Calculated properties

- IrNiO$_4$ in No. 65: r2SCAN Neel temperature 354 K, mean field temperature 502 K, magnon bandwidth 356 meV, fastest magnon speed 53 km/s
- CaCrO3 in Pnma: r2SCAN+U Neel temperature 80 K, mean field temperature 132 K, Curie Weiss temperature -45 K, magnon bandwidth 38 meV, fastest magnon speed 16 km/s, slowest magnon speed 5.9 km/s [lab value: Néel temperature 90 K (by susceptibility and neutron diffraction, on a powder)]
- RuBa$_3$NaO$_6$ in No. 167: r2SCAN Neel temperature 44 K, mean field temperature 60 K, Curie Weiss temperature -55 K, magnon bandwidth 11 meV, fastest magnon speed 7.0 km/s, slowest magnon speed 4.4 km/s
- TaMnO$_5$ in No. 62: r2SCAN+U Neel temperature 45 K, mean field temperature 63 K, Curie Weiss temperature -66 K, magnon bandwidth 18 meV, fastest magnon speed 8.1 km/s, slowest magnon speed 5.8 km/s
- Co3(P2O7)2 in P-1: r2SCAN+U Neel temperature 53 K, mean field temperature 105 K, Curie Weiss temperature -80 K, magnon bandwidth 18 meV, fastest magnon speed 1.4 km/s
- RuAg$_2$O$_4$ in No. 62: r2SCAN Neel temperature 68 K, mean field temperature 93 K, Curie Weiss temperature -83 K, fastest magnon speed 17 km/s, slowest magnon speed 8.8 km/s
- natalyite (VNaSi$_2$O$_6$): r2SCAN+U Neel temperature 12 K, mean field temperature 40 K, Curie Weiss temperature -34 K, magnon bandwidth 11 meV, fastest magnon speed 3.9 km/s, slowest magnon speed 1.5 km/s [lab value: Néel temperature 19 K]
- Sr3Cr2MoO9 in P-3m1: r2SCAN Neel temperature 257 K, mean field temperature 455 K, Curie Weiss temperature -584 K, magnon bandwidth 78 meV, fastest magnon speed 32 km/s, slowest magnon speed 26 km/s
- Ag$_5$B$_2$F$_{12}$ in No. 2: r2SCAN Neel temperature 9.1 K, mean field temperature 17 K, Curie Weiss temperature -14 K, magnon bandwidth 9.3 meV, fastest magnon speed 7.3 km/s, slowest magnon speed 0.81 km/s
- CsOsF6 in R-3m: r2SCAN Neel temperature 2.6 K, mean field temperature 3.5 K, Curie Weiss temperature -3.7 K, magnon bandwidth 0.61 meV, fastest magnon speed 0.30 km/s
- VZrGe in No. 129: r2SCAN (remark: The state that began with all its spins parallel has lost its moments, and lies 12 meV per spin above this order in r2SCAN, which is far less than parallel spins do in the model. So its spins don't follow the model, and none of these values can be relied on) Neel temperature 372 K, mean field temperature 669 K, Curie Weiss temperature -984 K, magnon bandwidth 550 meV
- SnMn$_3$O$_8$ in No. 166: r2SCAN+U Neel temperature 66 K, mean field temperature 123 K, Curie Weiss temperature 95 K, magnon bandwidth 37 meV, fastest magnon speed 1.8 km/s, slowest magnon speed 1.4 km/s